PBEsol run on La2V2C3 (C2/m, monoclinic) finished: mean atomic volume = 15.5 A^3/atom
LDA run on NaYF4 (P4/mmm, tetragonal) finished: mean atomic volume = 12.2 A^3/atom
PET-OMat-S (machine-learned potential) run on Ba2BiBr (R-3m, rhombohedral), -3% biaxial strain in the (0001) plane finished: mean atomic volume = 43.6 A^3/atom
GAM run on Hf2CoCu3Al2 (P3m1, trigonal), +1.6% uniaxial strain along [11-20] finished: mean atomic volume = 15.3 A^3/atom
SevenNet-l3i5 (machine-learned potential) run on Cu3AuS2 (R32, rhombohedral), +1.5% uniaxial strain along [0001] finished: mean atomic volume = 19.9 A^3/atom
r2SCAN+U run on MnFe2TcO6 (R3, rhombohedral) finished: mean atomic volume = 10.6 A^3/atom
PBEsol run on cubic CdF2 finished: mean atomic volume = 13.0 A^3/atom [experiment: volume 13.03 Å³/atom (diffraction)]
optB86b-vdW run on Sn2O3 (R-3, rhombohedral) finished: mean atomic volume = 17.1 A^3/atom
HSE06 run on Au2InBi (P4/mmm, tetragonal), -1.5% uniaxial strain along [100] (remark: doubtful: the k-mesh, or the interpolation on it, may be too coarse) finished: mean atomic volume = 24.7 A^3/atom
r2SCAN run on K2LaBiS4 (P2/m, monoclinic) finished: mean atomic volume = 28.2 A^3/atom
r2SCAN run on Zn2Sb3As (P4_1, tetragonal) finished: mean atomic volume = 29.0 A^3/atom
r2SCAN run on La3Au5Si2 (P-6m2) finished: mean atomic volume = 23.3 A^3/atom
HSE06 run on ZnInAl3 (Cm, monoclinic) finished: mean atomic volume = 19.6 A^3/atom
r2SCAN run on Y6Ga2CN (P4/mmm) finished: mean atomic volume = 22.1 A^3/atom
LDA run on AlB2-type HfB2 (P6/mmm, hexagonal) finished: mean atomic volume = 9.5 A^3/atom [experiment: volume 9.90 Å³/atom (diffraction)]
HSE06 run on ScGaWO6 (P-31c, trigonal) finished: mean atomic volume = 10.8 A^3/atom
r2SCAN run on NaMgAlH6 (P-31c, trigonal) finished: mean atomic volume = 10.9 A^3/atom
MEAM (force field) run on Mn3Fe4Co (P2/m, monoclinic), at 5 GPa finished: mean atomic volume = 11.5 A^3/atom
WC run on Li6SbAs (P4/nmm, tetragonal), 2 + 2 superlattice finished: mean atomic volume = 15.9 A^3/atom
r2SCAN+rVV10 run on HgGeSb2 (Cmmm) finished: mean atomic volume = 32.9 A^3/atom
r2SCAN+rVV10 run on Tl2ReCl5F (I4mm, tetragonal) finished: mean atomic volume = 24.8 A^3/atom
r2SCAN+U run on MgCr3(SO4)6 (R3, rhombohedral) finished: mean atomic volume = 12.5 A^3/atom
r2SCAN+rVV10 run on MgZnSe (Mg content 37.8%) (F-43m, cubic), disordered solid solution finished: mean atomic volume = 23.7 A^3/atom
r2SCAN+rVV10 run on PbAuF4 (P-1, triclinic) finished: mean atomic volume = 15.8 A^3/atom